DFT results

In the lab, unstrained AlAs (F-43m) shows a volume of 22.67 Å³/atom (diffraction). We ran rVV10 on wurtzite aluminum arsenide (-1% axial strain in the [0001] direction) and found that its atomic volume is 23.8 Å^3/atom.
We ran DFT-PBEsol on CGe13Si2 (P3m1) and found that its atomic volume is 21.2 Å^3/atom.
When V$_5$Pd$_4$Pt intermetallic (No. 123) is calculated with DFT-r2SCAN, the atomic volume is 14.2 Å^3/atom.
We ran DFT-r2SCAN on Ta$_2$Pt$_3$Zn intermetallic (No. 123) and found that its atomic volume is 15.5 Å^3/atom.
In the lab, ZnS (8-layer polytype, P63mc) at ambient pressure shows a volume of 19.71 Å³/atom (diffraction). We ran Stillinger-Weber (force field) on ZnS (zinc sulphide) (No. 186) (at 2.5 GPa) and found that its atomic volume is 19.2 Å^3/atom.
We ran DFT-PBEsol on Gd$_2$La$_2$ON$_3$ (No. 6) and found that its atomic volume is 16.1 Å^3/atom.
We ran DFT-PBEsol on lanthanum cobalt phosphide (LaCoP) (No. 109) and found that its atomic volume is 18.2 Å^3/atom.
When RaGdSi$_4$N$_7$ (No. 186) is calculated with DFT-r2SCAN, the atomic volume is 12.4 Å^3/atom.
We ran DFT-r2SCAN on lanthanum gallium silicide (LaGaSi) (No. 156) and found that its atomic volume is 22.6 Å^3/atom.
When Ra2SrBi2 (Cmc21) is calculated with r²SCAN+rVV10, the atomic volume is 48.3 Å^3/atom.
When thallium tin telluride (Tl$_2$Sn$_3$Te$_4$) (No. 12) is calculated with r²SCAN+rVV10, the atomic volume is 34.2 Å^3/atom.
When sodium promethium bismuth telluride (Na$_3$PmBi$_2$Te$_6$) (No. 12) is calculated with r²SCAN+rVV10, the atomic volume is 32.4 Å^3/atom.
We ran DFT-r2SCAN on NdRh3Si2 (Imma, #74) and found that its atomic volume is 16.1 Å^3/atom.
When Ca3Sm2PuN6 (C2/m) is calculated with DFT-r2SCAN, the atomic volume is 15.2 Å^3/atom.
When TaMo$_5$ intermetallic (No. 65) ((001)-plane biaxial strain: -1%) is calculated with DFT-r2SCAN, the atomic volume is 15.8 Å^3/atom.
When CuAl2-type In$_2$Cu (No. 140) is calculated with DFT-r2SCAN, the atomic volume is 19.6 Å^3/atom.
When iron gallium nitride (Fe$_6$Ga$_2$N) (No. 123) is calculated with DFT-r2SCAN, the atomic volume is 11.6 Å^3/atom.
We ran r²SCAN+rVV10 on Gd$_2$H$_2$BrCl$_3$ (No. 156) and found that its atomic volume is 20.6 Å^3/atom.
When CrAgTe4 (P2/m) is calculated with DFT-HSE06 (remark: not the ground state), the atomic volume is 28.5 Å^3/atom.
When Ag$_2$Te$_2$S (No. 12) (-1.5% axial strain in the [010] direction) is calculated with DFT-r2SCAN, the atomic volume is 27.2 Å^3/atom.
We ran DFT (LDA) on magnesium beryllium carbide (MgBeC$_4$) (No. 65) and found that its atomic volume is 10.7 Å^3/atom.
When CdAlSbTe (No. 160) is calculated with r²SCAN+rVV10, the atomic volume is 31.7 Å^3/atom.
When PdZn$_4$ intermetallic (No. 71) is calculated with BEEF-vdW, the atomic volume is 15.2 Å^3/atom.
When magnesium manganese copper sulfide (MgMnCu$_2$S$_4$) (No. 121) is calculated with PET-OMat-S (machine-learned potential), the atomic volume is 19.3 Å^3/atom.